Calculated properties

With r2SCAN+rVV10, we obtain for Pb2SnTeSe2 [P-3m1] an atomic volume of 29.9 Å³/atom.
With GGA-PBE, we obtain for zincblende zinc sulfide [F$\bar{4}$3m] an atomic volume of 20.2 Å³/atom. In the lab, it shows a volume of 19.09 Å³/atom (diffraction).
With PET-OMAD-S (machine-learned potential), we obtain for InAl2N3 [P3m1] an atomic volume of 12.1 Å³/atom.
With PET-OMAD-S (machine-learned potential), we obtain for cubic BaZn [Pm$\bar{3}$m] an atomic volume of 31.9 Å³/atom.